Nb2CuCS2 (P3m1), at 7.5 GPa; PBEsol+DMFT; Sommerfeld coefficient γ 3.954 mJ/(mol K²)
Nb₃CaBa₂O₉ (P-3m1, #164); PBEsol+DMFT; Sommerfeld coefficient γ 11.71 mJ/(mol K²)
SnZn₃Mg₄ (P4/mmm, #123); r²SCAN; energy above the ground-state hull 134 meV/atom; cohesive energy 1.87 eV/atom; DOS at E_F 0.34 per eV per atom; unrenormalized Sommerfeld coefficient γ_0 6.32 mJ/(mol K²); density ρ 4.53 g/cm³; DFT+SOC formation energy -0.056 eV/atom
Y2Cu2O5 (C2/m); r²SCAN; C_V,m at 50 K 29.7 J/(mol K); C_V,m at 100 K 81.9 J/(mol K); C_V,m at 200 K 150.3 J/(mol K); C_V,m at 298 K 181.8 J/(mol K); C_V,m at 600 K 212.4 J/(mol K); C_V,m at 1000 K 219.6 J/(mol K); vs experimental value: Y2Cu2O5 (Pna21): heat capacity = 184.3 J/(mol K) (powder, 298.15 K, adiabatic calorimetry)
V₂NiCoSb₄ (P-3m1, #164), under biaxial strain of -1.5% in the (0001) plane; PBEsol+DMFT; Sommerfeld coefficient γ 22.856 mJ/(mol K²)
Mo2CrRuN4 (P3m1), P3m1 order with 4% unlike pairs; PBEsol+DMFT; Sommerfeld coefficient γ 20.080 mJ/(mol K²)
PdHf₂N (P6₃/mmc, #194); PBEsol+DMFT; Sommerfeld coefficient γ 7.260 mJ/(mol K²)
Ni₂SiO₄ (Fd-3m, #227); r2SCAN+U; C_V,m at 50 K 7.7 J/(mol K); C_V,m at 100 K 36.4 J/(mol K); C_V,m at 200 K 89.6 J/(mol K); C_V,m at 298 K 120.4 J/(mol K); C_V,m at 600 K 156.8 J/(mol K); C_V,m at 1000 K 167.3 J/(mol K); vs experimental value: heat capacity = 120.8 J/(mol K) (298.15 K, evaluated compilation)